Simulation summary

rev-vdW-DF2 gives rock-salt MgS an average electron effective mass of 0.34 mₑ. DFT-PBEsol predicts that SrPb3F8 in Pm-3m has an average electron effective mass of 1.12 mₑ. GFN1-xTB (tight binding) predicts that cubic BAs in F4̄3m (under an applied pressure of 3 GPa) has an average electron effective mass of 0.35 mₑ. DFT (r2SCAN) gives TlHF2 in I4/mcm an average electron effective mass of 0.48 mₑ. DFT (r2SCAN) gives BPSe₄ in I4̄ an average electron effective mass of 0.85 mₑ. rSCAN gives Al2S3 in R-3c an average electron effective mass of 0.51 mₑ. DFT-PBEsol gives delafossite CuGaO₂ in R3̄m (+3.6% strain along the [0001] axis, no transverse cell relaxation) an average electron effective mass of 0.42 mₑ. DFT (LDA) gives rhombohedral Al₄C₃ in R3̄m (under biaxial strain of +3% in the (0001) plane, other dimensions fixed) (remark: doubtful) an average electron effective mass of 0.32 mₑ. DFT-PBE predicts that Pb₂SnTiO₆ in Amm2 has an average electron effective mass of 0.48 mₑ. DFT-PBE gives Al₂PAs in P4̄m2 (biaxial ε_∥ = -1%, (001) plane) an average electron effective mass of 0.30 mₑ. DFT-PBEsol predicts that MgZnSe₂ in R3m has an average electron effective mass of 0.13 mₑ. WC gives B₆P in R3̄m an average electron effective mass of 0.37 mₑ. r2SCAN+rVV10 predicts that K₂NiPt₂Te₄ in Fmmm has an average electron effective mass of 0.45 mₑ. r2SCAN+rVV10 gives SnGe7S8 in Cm an average electron effective mass of 0.29 mₑ. DFT-PBE gives wurtzite AlN in P63mc an average electron effective mass of 0.29 mₑ. DFT-PBEsol predicts that Na₇LiSe₄ in P4̄3m has an average electron effective mass of 0.23 mₑ. RPBE gives B3 ZnO (under an applied pressure of 10 GPa) an average electron effective mass of 0.14 mₑ. Experiment gives ZnO (P63mc) at ambient pressure an electron mass of 0.24 m_e (298 K). DFT (LDA) gives TiSi₃C₄ in P4̄m2 (biaxial ε_∥ = -1%, (001) plane) an average electron effective mass of 0.81 mₑ. rVV10 predicts that GaAl₂BN₄ in I4̄2m (biaxial ε_∥ = +1.6%, (100) plane) has an average electron effective mass of 0.42 mₑ. DFT (r2SCAN) predicts that InAlSe3 in Cmc21 has an average electron effective mass of 0.24 mₑ. DFT-PBE gives NaAgGeS₃ in P2₁ an average electron effective mass of 0.28 mₑ. DFT (LDA) predicts that LiBiO₃ in R3̄ has an average electron effective mass of 0.35 mₑ. DFT-PBEsol predicts that hexagonal K₃Sb has an average electron effective mass of 0.11 mₑ. DFT-PBEsol predicts that hexagonal ZnS (biaxial ε_∥ = -3%, (112̄0) plane) has an average electron effective mass of 0.18 mₑ. In the lab, unstrained ZnS (P63mc) shows an electron mass of 0.28 m_e (experimental value quoted from Madelung's 1992 compilation). r2SCAN+D4 predicts that AgHgSI in Pmma has an average electron effective mass of 0.29 mₑ. PW91 predicts that wurtzite MgSe in P6₃mc has an average electron effective mass of 0.20 mₑ. DFT-PBEsol predicts that GaAlP₂ in P4̄m2 (remark: doubtful) has an average electron effective mass of 0.41 mₑ. DFT-PBEsol predicts that SnSiO₄ in I4̄ (uniaxial strain ε = -1.2% along [001]) has an average electron effective mass of 0.60 mₑ. DFT (r2SCAN) predicts that LiSrSb in P-62m has an average electron effective mass of 0.32 mₑ. DFT-PBEsol gives Be₃ZnO₃Se in Pm an average electron effective mass of 0.37 mₑ. DFT-PBE predicts that rutile SnO₂ (under biaxial strain of -1.5% in the (001) plane, other dimensions fixed) has an average electron effective mass of 0.18 mₑ. Experimentally, unstrained SnO2 (P42/mnm) has an electron mass of 0.3 m_e (density-of-states). DFT (r2SCAN) predicts that Al₄P₃As in P4̄m2 has an average electron effective mass of 0.31 mₑ.